Calculated properties

Formula & Space group & measured & Theory & Result \\
\hline
C15H20O4S & No. 2 & - & r²SCAN+rVV10 & minimum H–O interatomic distance 0.97 Å; minimum C–H interatomic distance 1.08 Å; closest C–C contact distance 1.39 Å; minimum C–O interatomic distance 1.42 Å; minimum O–S interatomic distance 1.45 Å \\
YAcK2Se4 & No. 10 & - & r²SCAN & formation enthalpy -2.06 eV/atom \\
GaNH3F3 & No. 39 & volume = 9.14 Å³/atom (diffraction) & r²SCAN+rVV10 & volume per atom 8.8 A^3/atom \\
Mg2B2O5 & No. 14 & - & r²SCAN & elastic stiffness C11 245 GPa; elastic stiffness C12 71.7 GPa; elastic stiffness C13 105 GPa; elastic stiffness C22 179 GPa; elastic stiffness C23 61.2 GPa; elastic stiffness C33 293 GPa \\